Computed values

orthorhombic perovskite NaMgF3
functional: revPBE
E_form: -3.12 eV/atom
measured: formation enthalpy -1716 kJ/mol (298 K)

cubic potassium selenide (110) grown on trigonal Sm2O2Se(01-11)
functional: r²SCAN+rVV10
interfacial work of separation: 0.390 J/m^2
shortest distance across the interface: 2.67 Å
interface dipole potential step ΔV: -1.03 eV

CsSnS3 (space group P-1, no. 2)
functional: r²SCAN+rVV10 and r²SCAN
wavenumber of the most intense infrared band: 232 cm⁻¹
integrated IR intensity (strongest peak): 398 km/mol
IR intensity summed over all modes: 1204 km/mol
highest polar longitudinal optical phonon frequency: 368 cm⁻¹

RbLiNbF6 (space group P-31c, no. 163)
functional: r²SCAN
magnetic moment: 0.11 μB per atom

ordered Cd0.2Zn0.8Te (space group R3m, no. 160)
functional: SevenNet-l3i5 (machine-learned potential)
elastic tensor component C44: 14.74 GPa
Hill-averaged Poisson ratio: 0.318
polycrystalline longitudinal elastic wave velocity vl: 3.442 km/s
polycrystalline shear wave velocity: 1.777 km/s
elastic Debye temperature θD: 188.7 K

NiRhIr2 (space group I-4m2)
functional: r²SCAN
closest Ni–Ir contact distance: 2.65 Å
closest Rh–Ir contact distance: 2.65 Å

NaReO4 (space group I41/a)
functional: r²SCAN
Fröhlich coupling constant α for electrons: 7.02
hole Fröhlich coupling constant: 7.70
average energy of the polar longitudinal-optic modes: 38 meV

hexagonal cadmium sulfide (11-20) grown on antiperovskite Na3OCl(100)
functional: r²SCAN+rVV10
interfacial work of separation: 0.798 J/m^2
shortest distance across the interface: 2.19 Å
interface dipole potential step ΔV: 1.67 eV